At the r²SCAN+U level, CuCd2NpO6 [C2/m, no. 12] shows a mean Bader basin volume (Cu) of 10.4 Å³, a mean Bader basin volume (Cd) of 15.0 Å³, a mean Bader basin volume (Np) of 13.9 Å³ and a mean Bader basin volume (O) of 12.8 Å³. At the DFT (r2SCAN) level, Ba4GaSn3 [Pmm2, no. 25] shows a net magnetic moment of 0.06 μB per atom. According to r²SCAN+rVV10, FrGaP [Immm] has a field gradient Vzz (Fr) of 20.5 ×10²¹ V/m², a field gradient's asymmetry (Fr) of 0.16, a field gradient Vzz (Ga) of 19.3 ×10²¹ V/m², a field gradient's asymmetry (Ga) of 0.03, a quadrupole coupling size (Ga) of 79.7 MHz and a highest NQR line (Ga) of 39.8 MHz. At the r²SCAN+rVV10 level, BaLa2P [R3m, no. 160] shows a nearest neighbours (La–P) of 2.91 Å and a nearest neighbours (Ba–Ba) of 4.21 Å. According to MACE-MPA-0+D3(BJ) (machine-learned potential), carbon disulfide [P42/mnm, no. 136] (remark: doubtful: it relaxed to a cell whose proportions differ from the given one's by over 8%) has a volume of 27.9 Å³ per atom. At the r²SCAN+rVV10 with HSE06 band edges level, the C2/c ZnSiO3(100)/Fd-3m Si(111) interface shows a valence offset (film less substrate) of -3.20 eV and a conduction offset (film less substrate) of 1.24 eV. At the r²SCAN+U and HSE06 level, NiCO4 [P21, no. 4] shows a highest polar longitudinal frequency of 1645 cm-1. At the r²SCAN with HSE06 band edges level, Ni on Ga's site in Ga2SiSe [I-42d] (remark: further charges may be stable) shows a zero phonon line (electron capture at charge 0) of 0.97 eV, a relaxation energy (electron capture at charge 0) of 0.16 eV, a mean phonon energy (electron capture at charge 0) of 24 meV, a lower bound on the Huang Rhys factor (electron capture at charge 0) of 6.9, a classical barrier to nonradiative capture (electron capture at charge 0) of 0.99 eV and an emission peak if radiative (electron capture at charge 0) of 0.81 eV. At the r²SCAN+rVV10 level, C6H12O [Pc, no. 7] shows an electrons per atom (filled shells, C 2p) of 3.0, a band centre from the valence band top (filled shells, C 2p) of -3.86 eV, an electrons per atom (filled shells, H 1s) of 0.7, a band centre from the valence band top (filled shells, H 1s) of -4.19 eV, an electrons per atom (filled shells, O 2p) of 4.8 and a band centre from the valence band top (filled shells, O 2p) of -3.07 eV. According to DFT (r2SCAN), SrCrIrP2 [I-4m2, no. 119] has a formation energy of -0.92 eV per atom. At the hybrid DFT (HSE06) level, Cs2Ni2O3 [C2/m, no. 12] shows a computed least direct gap of 2.75 eV, a computed band gap with spin-orbit coupling of 2.74 eV, a density of 3.92 g/cm³ and an energy above competing phases of 143 meV/atom. At the DFT (r2SCAN) level, YMg7 [I4/mmm, no. 139] shows a states at the Fermi level of 0.48 per eV per atom. At the PET-OMat-S (machine-learned potential) level, manganese tetraboride [Immm, no. 71] (+1.2% biaxial strain in the (100) plane) shows a volume of 7.4 Å³ per atom. Experimentally, unstrained MnB4 (C2/m) has a volume of 7.33 Å³/atom (diffraction). According to DFT (r2SCAN), CaNi4B(11-22) surface [P6/mmm, no. 191] (no spin) has a surface energy of 1.85 J/m². At the DFT (r2SCAN) level, strontium peroxide [Immm, no. 71] shows a highest vibration at Γ, without the longitudinal shift of 884 cm⁻¹, a strongest Raman line between 120 and 400 cm⁻¹ of 222 cm⁻¹, a scattering efficiency of the strongest Raman line between 120 and 400 cm⁻¹ of 66.5 10⁻⁹ per cm and steradian, a share of the strongest Raman line between 120 and 400 cm⁻¹ in the spectrum's area of 27 % and a scattering efficiency of all the Raman lines between 120 and 400 cm⁻¹, longitudinal ones aside of 101.6 10⁻⁹ per cm and steradian. Experimentally, SrO2 (I4/mmm) has a highest zone-centre phonon of 865 cm⁻¹ (powder, Raman). According to DFT (r2SCAN), Ti5PdZn6 [Immm] has a volume of 15.1 Å³ per atom.